DFT results

When TaNS in Pmmn, #59 is calculated with DFT-r2SCAN (remark: without LO-TO splitting), the highest zone-center phonon frequency is 727 cm⁻¹. When Hg(IO3)2 in P3 is calculated with r2SCAN+rVV10, the formation energy is -0.38 eV per atom. We ran rev-vdW-DF2 on IrTlO3 in R-3, #148 and found that its density is 9.19 g/cm³, its energy above competing phases is 99 meV/atom and its states at Fermi level is 0.52 per eV per atom. We ran HSE06@PBE on the (100) surface plane of tetragonal magnesium hydride (d_slab = 11.3 Å) and found that its surface electron affinity is 2.43 eV. In the lab, unstrained CsNiCl3 (P63/mmc) shows an optical gap of 3.51 eV (powder, diffuse reflectance). We ran vdW-DF-cx on CsNiCl3 (cesium nickel chloride) in P63/mmc, #194 (uniaxially strained by +2.4% along [0001], zero transverse strain) and found that its theoretical band gap is 0.97 eV. We ran DFT-r2SCAN on Ta2CN in R3m, #160 and found that its formation energy is -0.90 eV per atom. Measurements on RbF (Fm-3m) find a cohesive energy of 171.5 kcal/mol. Measurements on RbF (rock salt, Fm-3m) find a density of 3.843 g/cm³ (300 K, X-ray density). We ran DFT-r2SCAN on RbF (rubidium fluoride) in P63/mmc, #194 and found that its density is 3.89 g/cm³, its energy above competing phases is 11 meV/atom and its cohesive energy is 3.67 eV/atom. We ran DFT-r2SCAN on CaU2N4 in R-3m (remark: the magnetic order is undecided) and found that its largest atomic moment is 0.90 μB, its magnetisation is 0.24 T, its size of the spin polarisation at Fermi level is 100 % and its lead of parallel spins over the best other order is 2.3 meV per magnetic atom.